PET-OMAD-S (machine-learned potential) gives HfPd2Al intermetallic (space group Fm-3m) (in the HfCu2Al lattice) a bulk modulus of 252 GPa. DFT-LDA gives IMg2P (space group R-3m) a lowest optical phonon at the zone centre (negative if imaginary) of 23.66 cm⁻¹. r2SCAN+rVV10 gives sodium nickel aluminum oxide (NaNi3AlO8) (space group P-3m1) a shear modulus of 53 GPa and a Young's modulus of 133 GPa. r2SCAN+U predicts that cobalt iron tantalum oxide (Co2FeTaO6) (space group R3) has a magnetic moment of 0.00 μB/atom. PET-MAD, anharmonic (SCPH), on a structure that the potential relaxed and DFT didn't gives rhodium hydride (Rh3H8) (space group Pm-3m) (temperature: 300) a lowest static frequency in the superlattice at 300 K by SCPH in a learned potential of 76 cm⁻¹, a static frequency of the softest mode that doubles the cell at 300 K by SCPH in a learned potential of 76 cm⁻¹, an anharmonicity σ, with zero-point motion, at 300 K by SCPH in a learned potential of 0.53, a vibrational free energy at 300 K by SCPH in a learned potential of 121.6 meV per atom, a temperature from which it is stable by SCPH in a learned potential of 0.0 K and an anharmonicity σ, without zero-point motion, at 300 K by SCPH in a learned potential of 0.35. r2SCAN+rVV10 predicts that BBeH3O4 (space group P1) has a volume of 6.5 Å³/atom. r²SCAN gives lithium thallium sulfide (LiTlS) (space group P4/nmm) an electronic permittivity by r2SCAN of 7.27. r²SCAN predicts that NdMg2Cd intermetallic (space group Fm-3m) (remark: 4f levels left out) has a theoretical band gap of 0.00 eV. r2SCAN+rVV10 predicts that cesium silver lanthanum chloride (Cs2AgLaCl6) (space group Fm-3m) (remark: without LO-TO splitting) has a highest zone-center phonon of 297 cm-1. HSE06@PBE gives lanthanum yttrium aluminum oxide (LaYAl2O6) (space group P4/mmm) a theoretical smallest direct gap of 5.316 eV. PBEsol predicts that HfO2: the (−111) surface of monoclinic HfO2 with 1 Cl, 1 O and 3 H added, structure e997e5 has an energy from the start of 0.02 eV. r2SCAN+U gives calcium sulfate (space group I41/a) a density of 3.31 g/cm³. In experiments on CaSO4 (anhydrite, Cmcm), the density is 2.93 g/cm³. GGA-PBE predicts that Ba5Al12 intermetallic (space group Immm) has a formation energy of -0.20 eV/atom. r2SCAN, of the electrons alone, at long wavelengths predicts that MgO5Si2 (space group P2/c) has a refractive index of 1.489 and a birefringence of 0.021. derived from a calculation of effective masses (r2SCAN on HSE06+D3's structure, without spin-orbit coupling) predicts that ordered SnSe0.5S0.5 (space group Pmn21) has a mean hole mass within the layers in r2SCAN of 0.15 mₑ. r²SCAN predicts that the (110) surface of Heusler LiNi2Ge (space group Fm-3m) (no spin) has a work function of 4.04 eV. r²SCAN predicts that calcium manganese silicide (CaMnSi) (space group P4/nmm) has a largest atomic moment of 3.75 μB, a magnetisation of 0.00 T and a lead of parallel spins over the best other order of -297.7 meV per magnetic atom. In the lab, it shows an ordered moment of 3.3 μB (for Mn, roughly, by neutron diffraction). GGA-PBE predicts that zinc-blende InP (space group F-43m) (at 2 GPa) has an electron effective mass of 0.05 m_e. Measurements on InP (cubic, F-43m) at ambient pressure find an electron mass of 0.08 m_e. HSE predicts that silver palladium iodide (Ag2PdI6) (space group C2/m) has a theoretical band gap of 1.09 eV. r2SCAN+rVV10 gives thorium carbide (ThC7) (space group C2/m) a density of 6.14 g/cm³, an energy above competing phases of 68 meV/atom, a cohesive energy of 7.63 eV/atom and a states at Fermi level of 0.28 per eV per atom. PET-OMAD-S (machine-learned potential) predicts that cubic boron phosphide has a Vickers hardness (empirical estimate) of 20.18 GPa, a longitudinal speed of sound in a polycrystal of 10.60 km/s, a transverse speed of sound in a polycrystal of 6.666 km/s and an elastic Debye temperature of 966.9 K. When it is measured, the Knoop hardness is 3600 kgf/mm² and the Debye temperature is 985 K. r²SCAN gives iron selenide (space group P4/nmm) a largest atomic moment of 3.07 μB, a magnetisation of 0.00 T and a lead of parallel spins over the best other order of -407 meV per magnetic atom. r2SCAN+U predicts that lithium cobalt iron oxide (LiCoFeO3) (space group C2/c) has a magnetic moment of 0.00 μB/atom. GGA-PBEsol gives rock-salt CaO (space group Fm-3m) (remark: without LO-TO splitting) a highest zone-center phonon of 275 cm-1. When it is measured, the highest zone-centre phonon is 295 cm⁻¹ (infrared dielectric response). r2SCAN+U predicts that thallium chromium chloride (TlCrCl3) (space group Cc) has a formation energy of -1.29 eV/atom. a learned potential, quasi-harmonic to first order, on a structure that the potential relaxed and DFT didn't gives zirconium molybdenum gallium boride (Zr3Mo2Ga3B) (space group P63/mcm) a thermal expansion along c at 300 K by a learned potential of 5.0 10⁻⁶/K. r²SCAN predicts that barium iron molybdate (space group R-3m) has a density of 6.34 g/cm³, an energy above competing phases of 39 meV/atom, a cohesive energy of 5.68 eV/atom and a states at Fermi level of 0.14 per eV per atom. HSEsol predicts that cubic lithium antimonide has a magnetic moment of 0.00 μB/atom. GGA-PBEsol predicts that alpha-GeTe (space group R3m) (+1% biaxial strain in the (0001) plane) has a bulk modulus of 42 GPa. Experimentally, unstrained GeTe (R3m) has a bulk modulus of 36.7 GPa (resonant ultrasound spectroscopy at room temperature). r²SCAN predicts that Ta2Ni2Ga (space group P4/mbm) has a formation energy of -0.26 eV/atom. GGA-PBEsol predicts that Ti2YN (space group P63/mmc) has a density of 5.156 g/cm³, a mean distance to the nearest neighbour of 2.328 Å, a lattice constant a of 3.065 Å, a lattice constant c of 15.73 Å and a mean distance from the Y site to its 12 nearest neighbours of 3.203 Å. r2SCAN, averaged at 300 K predicts that lanthanum copper selenide (LaCuSe2) (space group P21/c) has a mean hole mass of 0.49 mₑ.